{"formula": "monoclinic C14H8F6N2", "sg": "No. 14", "xc": "r2SCAN+rVV10", "occupation n_2p per F atom": 5.1, "barycentre of the filled part of the F 2p band referenced to the valence band edge E_v [eV]": -6.10}
{"formula": "orthorhombic TiMnSr2O5", "sg": "No. 46", "xc": "r2SCAN+U and HSE06", "frequency of the strongest IR mode [cm⁻¹]": 360, "intensity of the strongest infrared line [km/mol]": 2782, "sum of IR intensities [km/mol]": 10762, "highest infrared-active longitudinal optical mode frequency [cm⁻¹]": 674}
{"formula": "Mn3Si", "sg": "Fm-3m", "xc": "SevenNet-l3i5 (machine-learned potential)", "volume [Å³/atom]": 11.2, "experiment": "volume = 11.71 Å³/atom (diffraction)"}
{"formula": "Fe6Rh5Ir", "sg": "Immm", "xc": "r2SCAN+SOC", "magnetocrystalline anisotropy constant [MJ/m³]": 0.44, "MAE [meV per magnetic atom]": 0.074, "magnetic anisotropy field H_K [T]": 0.58, "dimensionless magnetic hardness (κ)": 0.39, "upper limit of the energy product [kJ/m³]": 613, "magnetic polarization J (spin only) [T]": 1.91}
{"formula": "triclinic AuBiCl6", "sg": "No. 2", "xc": "r2SCAN+rVV10 shifted to the HSE06 gap", "refractive index at 589 nm normal to the ab plane": 2.00, "refractive index for 589 nm light polarised at an angle of 3° to the a-axis": 2.37, "refractive index at 589 nm in a direction 22° from the b axis": 2.47}
{"formula": "NiS (10-11)/CoSi2 (111)", "xc": "r2SCAN+rVV10", "closest atomic contact across the interface [Å]": 2.20}
{"formula": "In2Ga2AlSb5", "sg": "Imm2", "xc": "PBEsol", "B_0 [GPa]": 48}
{"formula": "SiGe (110)/BiFeO3 (11-20) junction", "xc": "r2SCAN+rVV10 with HSE06 band edges", "band offset VBM(SiGe) − VBM(BiFeO3) [eV]": 2.73, "band offset CBM(SiGe) − CBM(BiFeO3) [eV]": 0.36}
{"formula": "Co2NiRuAl4", "sg": "Pmm2", "xc": "OFR2", "near-Fermi-level density of states (DOS, window half-width ≈ 0.2 eV) [states/eV per atom]": 0.311, "spin polarisation in the vicinity of the Fermi level [%]": 25.23, "largest on-site spin moment [μ_B]": 0.331}
{"formula": "rhombohedral BaMnS2O8", "sg": "No. 148", "xc": "r2SCAN+U and HSE06", "high-frequency dielectric constant ε_∞": 2.72, "ionic dielectric constant ε_ion": 5.49, "refractive index (RI)": 1.65, "birefringence δ": 0.023, "below-gap reflectance": 0.060, "high-frequency polarizability α_∞ [Å³ per formula unit]": 13.7}
{"formula": "BiSc2TaO8", "sg": "Cmmm", "xc": "HSE06", "theoretical minimum direct band gap [eV]": 1.90, "theoretical energy gap including spin-orbit interaction [eV]": 1.95, "theoretical minimum vertical band gap in the presence of SOC [eV]": 1.95}
{"formula": "Cu2FeAlO4", "sg": "P-3m1", "xc": "r2SCAN+U", "rms atomic displacement of copper per Cartesian direction at 298 K [Å]": 0.097, "rms atomic displacement of iron per Cartesian direction at 298 K [Å]": 0.069, "rms atomic displacement of aluminum per Cartesian direction at 298 K [Å]": 0.062, "rms atomic displacement of oxygen per Cartesian direction at 298 K [Å]": 0.069}